Simulation summary

[r²SCAN+rVV10] orthorhombic Ag3OsCl8 [C222]: distance to the convex hull = 39 meV/atom, crystal binding energy relative to isolated atoms = 3.04 eV atom⁻¹, D_calc = 4.48 g/cm3, spin-orbit-corrected formation energy per atom = -0.657 eV atom⁻¹
[DFT (r2SCAN)] orthorhombic CuZnBi [Cmcm], two-dimensional crystal, 2-layer (remark: doubtful): electron work function = 3.98 eV
[DFT (LDA)] monoclinic ordered Ga0.5Al0.25In0.25As0.75Sb0.25 [Cm], (100) in-plane biaxial strain of +1% (remark: doubtful: the gap is so narrow that the bands may be crossed or inverted): calculated electronic band gap = 0.05 eV
[r²SCAN+rVV10] LaOCl(001) [P4/nmm] on top of Al(100) [Fm-3m] (remark: an idealized interface; this method failed its lab check): inverse areal capacitance of the interface with ions free to relax = 2.1 m²/F, additional equivalent oxide thickness (EOT) including ionic relaxation = 0.7 Å
[DFT (r2SCAN)] tetragonal Ca2Cu3AlSi4 [P-4m2]: V/N = 16.5 A^3/atom
[hybrid DFT (HSE06)] Pt4Pd6LiCu [I4/mmm]: near-Fermi-level density of states (DOS, window half-width ≈ 0.4 eV) = 0.842 states/eV per atom
[DFT (r2SCAN)] cubic HfCo4Ru [F-43m]: electric field gradient (EFG) V_zz at hafnium nuclei = 0.00 ×10²¹ V/m², electric field gradient (EFG) V_zz at cobalt nuclei = -3.99 ×10²¹ V/m², Co quadrupolar asymmetry parameter η_Q = 0.00, Co NQCC (absolute value) = 40.5 MHz, highest pure quadrupole resonance frequency of cobalt = 8.69 MHz, electric field gradient (EFG) V_zz at ruthenium nuclei = 0.00 ×10²¹ V/m²
[r²SCAN+rVV10] tetragonal Sr8P5I [I-4]: 3p orbital population per P atom (occupied states) = 5.0, centroid of the occupied P 3p PDOS (E_VBM = 0) = -0.98 eV, 5p orbital population per I atom (occupied states) = 5.6, centroid of the occupied I 5p PDOS (E_VBM = 0) = -4.67 eV
[TASK] K2ScInO4 [P2/m] (remark: doubtful): m_h* (harmonic average over directions) = 1.421 m_e
[r²SCAN+rVV10 shifted to the HSE06 gap] AgAlTe2 [Pmn21]: refractive index n (λ → ∞) = 2.93, ε_∞ = 8.57, index of refraction at 589 nm = 3.36, birefringence in the long-wavelength limit = 0.054, birefringence value (Δn) at λ = 589 nm = 0.429, photon energy at which the direct absorption coefficient reaches 1 μm⁻¹ = 0.93 eV
[Boltzmann equation in r²SCAN] monoclinic SrLaZnRuO6 [P21], temperature: 300 (remark: without scattering by spins): average lattice thermal conductivity at 300 K (r2SCAN) = 3.13 W/m-K, lattice thermal conductivity along the least conductive direction at 300 K (BTE, r2SCAN) = 2.93 W/m-K, κ_L anisotropy (max/min) at 300 K from the r²SCAN phonon BTE = 1.14
[DFT (PBEsol)] rhombohedral Ga3AlB3N7 [R3m]: bulk modulus B_0 = 236 GPa
[hybrid DFT (HSE06)] cubic CaTiF6 [Fm-3m]: calculated smallest direct gap = 7.06 eV, calculated band gap in the presence of spin-orbit coupling = 7.04 eV
[r²SCAN+rVV10] Ga4SbAs3 [P-43m]: centroid of the occupied Sb 5p PDOS (E_VBM = 0) = -2.83 eV, 4s orbital population per As atom (occupied states) = 1.4, centroid of the occupied As 4s PDOS (E_VBM = 0) = -11.19 eV, 4p orbital population per As atom (occupied states) = 3.6, centroid of the occupied As 4p PDOS (E_VBM = 0) = -3.26 eV
[r²SCAN+U] triclinic Cu2MgMn4(PO4)6 [P1]: average Bader volume of Cu = 10.9 Å³, average Bader volume of Mg = 5.0 Å³, average Bader volume of Mn = 8.4 Å³, average Bader volume of P = 2.8 Å³, average Bader volume of O = 14.8 Å³
[DFT (PBEsol)] tetragonal AgIn4AlSe8 [P-42m]: lowest q = 0 optical phonon frequency ν_opt (minus sign if imaginary) = 34.26 cm^-1
[r²SCAN+rVV10] rhombohedral NbNOF6 [R3], (3-2-12)-oriented surface (remark: perhaps lowered by a distortion): surface formation energy = 0.12 J/m²
[a fit to the RPA's screening (on r²SCAN's bands)] tetragonal CuZn2InSe4 [I-42m]: screening wave vector = 1.20 Å⁻¹
[DFT (r2SCAN)] Mg4Zr5 [I4/mmm]: average Bader volume of Mg = 9.3 Å³, average Bader volume of Zr = 33.2 Å³
[MS2] Cs2AuH5 [I4mm]: m_h* (harmonic average over directions) = 1.565 m_e
[TM] Mg2Be2S3Te [Pmmm]: V/N = 16.8 A^3/atom
[DFT (r2SCAN)] orthorhombic Hf2Ga3 [Fdd2]: net spin moment = 0.00 μB per atom
[r²SCAN with spin–orbit coupling] tetragonal AgCd2GaTe4 [I-42m] (remark: The undoped crystal's own electrons and holes change the coefficient by 10 μV/K or more up to 10¹⁸ per cm³ at 900 K, and the second set's often at heavier doping and lower temperature too. Those values hang on the gap, and on giving electrons and holes the same relaxation time. r2SCAN usually makes a gap too narrow. HSE06 gives these bands a gap of 1.18 eV): relaxation-time-normalized electrical conductivity of the undoped crystal at 600 K = 0.0013 ×10¹⁸ per Ω m s, relaxation-time-normalized electrical conductivity of the undoped crystal at 900 K = 0.032 ×10¹⁸ per Ω m s
[Boltzmann equation in r²SCAN+rVV10] ZnTe [F-43m]: κ_L anisotropy (max/min) at 300 K from the r²SCAN phonon BTE = 1.00, lattice thermal conductivity along the least conductive direction at 300 K (BTE, r2SCAN) = 20.56 W/m-K, average frequency-normalised phonon broadening at 300 K from r2SCAN including dispersion interactions = 1.1 %, BTE-calculated mean phonon thermal conductivity κ_ph at 300 K using the r²SCAN functional = 20.56 W/m-K; vs measured: thermal conductivity = 18 W/(m K) (300 K)
[r²SCAN with HSE06 band edges] Mg2SnSiP4 [I-4], Ni on Sn's site: ZPL energy for electron capture by the 0 charge state = 1.50 eV, relaxation energy for electron capture in charge state 0 = 0.21 eV, mean phonon energy E_ph for capture of an electron by the 0 charge state = 37 meV, lower-bound estimate of the Huang–Rhys parameter S for electron trapping in charge state 0 = 5.8, classical NMP barrier (e⁻ capture, initial charge state 0) = 1.92 eV, photoluminescence peak energy for radiative recombination of a conduction-band electron with the defect in charge state 0 = 1.28 eV
[hybrid DFT (HSE06)] cubic K2LiAgF6 [Fm-3m]: calculated electronic band gap = 2.68 eV
[r²SCAN+rVV10] rhombohedral Li2TlLaBr6 [R3]: electron DOS mass m_de = 46 m_e, effective density of states at the conduction band edge at 300 K = 7.7e+21 cm^-3, energy offset of the second conduction band from the first = 0.01 eV, m_h = 3.3 m_e, hole DOS mass m_dh = 6.1 m_e, effective DOS N_v (T = 300 K) = 3.8e+20 cm^-3
[r²SCAN, with independent particles] tetragonal Ac2HgO2 [I4/mmm]: Im(ñ) of the film at 365 nm = 0.28, n (film, λ = 365 nm) = 1.93
[DFT (r2SCAN)] carbon nitride imide (C2HN3), at a temperature of 600 K: ω at 50% κ_ph accumulation (100 nm grains) = 262 cm^-1
[DFT (r2SCAN)] orthorhombic KMg3In2 [Immm]: average Bader volume of K = 23.0 Å³, average Bader volume of Mg = 10.6 Å³, average Bader volume of In = 56.0 Å³
[DFT (r2SCAN)] rhombohedral ordered MgSe0.25Te0.75 [R3m], biaxially strained by -2.4% in the (0001) plane, cell otherwise fixed: total energy per atom referenced to zero strain = 11.01 meV/atom, mean in-plane stress σ_∥ (positive = tensile) = -2.422 GPa
[DFT (r2SCAN)] orthorhombic PrMgRh [Pnma]: formation energy from the elements = -0.59 eV atom⁻¹